Compound; Symmetry; Theory; V(300 K) from r2SCAN with phonon contributions [A^3/atom]; expt.
Na2Ca3Al2F14; I213; r²SCAN+rVV10, at 300 K with vibrations; 12.72; volume 12.85 Å³/atom (diffraction)
alpha-Ba2ZrF8; -; r²SCAN, at 300 K with vibrations; 15.10; -
KLiTe; #129; r²SCAN, at 300 K with vibrations; 30.96; volume 30.12 Å³/atom (diffraction)
GaVO4; P2/c; r²SCAN, at 300 K with vibrations; 15.10; -